DFT results

1. La5Ge3 [P63/mcm, No. 193]: r2SCAN meta-GGA log moment slope with log volume -1.38, hydrostatic bulk modulus 52.4 GPa
2. Ga3PtV12 [Pmmm, No. 47]: r2SCAN meta-GGA log moment slope with log volume 5.95, hydrostatic bulk modulus 163 GPa
3. Co2Ni6Ir [C2/m]: r2SCAN meta-GGA log moment slope with log volume 0.62, hydrostatic bulk modulus 228 GPa
4. Co2ZrHf [Fm-3m, No. 225]: r2SCAN meta-GGA log moment slope with log volume 1.64, hydrostatic bulk modulus 141 GPa
5. ZnCoY4 [C2/c, No. 15]: r2SCAN meta-GGA log moment slope with log volume 1.17, hydrostatic bulk modulus 49.1 GPa
6. Y2LaSb2 [P4/mbm, No. 127]: r2SCAN+rVV10 log moment slope with log volume 1.15, hydrostatic bulk modulus 62.5 GPa
7. CrY2C2 [C2/m, No. 12]: r2SCAN meta-GGA log moment slope with log volume 2.81, hydrostatic bulk modulus 109 GPa
8. RhCo4Zr [F-43m, No. 216]: r2SCAN meta-GGA log moment slope with log volume 0.62, hydrostatic bulk modulus 203 GPa
9. Mn3Al5 [I4/mmm]: r2SCAN meta-GGA log moment slope with log volume 1.18, hydrostatic bulk modulus 100 GPa
10. LaNiO3 [Pm-3m]: r2SCAN+U log moment slope with log volume 1.32, hydrostatic bulk modulus 192 GPa [experiment: LaNiO3 (R-3c): bulk modulus 188 GPa (powder, room-temperature measurement)]
11. YbMn4Al8 [I4/mmm]: r2SCAN meta-GGA log moment slope with log volume 1.43, hydrostatic bulk modulus 88.8 GPa
12. ScBa8 [I4/mmm, No. 139]: r2SCAN meta-GGA log moment slope with log volume 0.73, hydrostatic bulk modulus 8.8 GPa
13. Co9Mg2La [R-3m, No. 166]: r2SCAN meta-GGA log moment slope with log volume 0.61, hydrostatic bulk modulus 117 GPa
14. Ti2MoSb [P4/mmm]: r2SCAN meta-GGA log moment slope with log volume 4.72, hydrostatic bulk modulus 152 GPa
15. IrRhCr2 [Pmm2, No. 25]: r2SCAN meta-GGA log moment slope with log volume 1.76, hydrostatic bulk modulus 202 GPa
16. W4VO12 [Fmmm, No. 69]: r2SCAN+U log moment slope with log volume 0.64, hydrostatic bulk modulus 170 GPa
17. Rh4Cr3V [I4/mmm, No. 139]: r2SCAN meta-GGA log moment slope with log volume 1.32, hydrostatic bulk modulus 189 GPa
18. CrZr4 [I4/m, No. 87]: r2SCAN meta-GGA log moment slope with log volume 1.61, hydrostatic bulk modulus 83.9 GPa
19. Cu3CoSc4 [P4/mmm, No. 123]: r2SCAN meta-GGA log moment slope with log volume 1.60, hydrostatic bulk modulus 96.3 GPa
20. Ni3MgB [Pm-3m, No. 221]: r2SCAN meta-GGA log moment slope with log volume 3.00
21. GaMn5 [Cmmm, No. 65]: r2SCAN meta-GGA log moment slope with log volume 0.63, hydrostatic bulk modulus 83.4 GPa
22. InZnBa6 [I4/mmm, No. 139]: r2SCAN meta-GGA log moment slope with log volume 2.05, hydrostatic bulk modulus 12.0 GPa
23. Ba5SrIn6 [Immm]: r2SCAN meta-GGA log moment slope with log volume 4.56, hydrostatic bulk modulus 23.3 GPa
24. CaSr4 [R-3m, No. 166]: r2SCAN meta-GGA log moment slope with log volume 0.04, hydrostatic bulk modulus 13.1 GPa
25. SnNi5La [P63/mmc, No. 194]: r2SCAN meta-GGA log moment slope with log volume 2.93, hydrostatic bulk modulus 138 GPa
26. Co3Mn [P4/mmm, No. 123]: r2SCAN meta-GGA log moment slope with log volume 0.46, hydrostatic bulk modulus 173 GPa
27. VTa3O8 [Cm, No. 8]: r2SCAN+U log moment slope with log volume 0.47, hydrostatic bulk modulus 141 GPa
28. La2CoNi3P4 [P-4m2]: r2SCAN meta-GGA log moment slope with log volume 0.99, hydrostatic bulk modulus 135 GPa
29. Fe2Ho2Si2C [C2/m, No. 12]: r2SCAN meta-GGA (remark: 4f moments left out) log moment slope with log volume 4.21, hydrostatic bulk modulus 109 GPa
30. Ba4AgO [Cmcm]: r2SCAN meta-GGA log moment slope with log volume 5.03, hydrostatic bulk modulus 9.8 GPa
31. Co3La2Si5 [Ibam, No. 72]: r2SCAN meta-GGA log moment slope with log volume 3.45, hydrostatic bulk modulus 126 GPa
32. Y4LaCa [C2/m, No. 12]: r2SCAN meta-GGA log moment slope with log volume 0.75, hydrostatic bulk modulus 32.7 GPa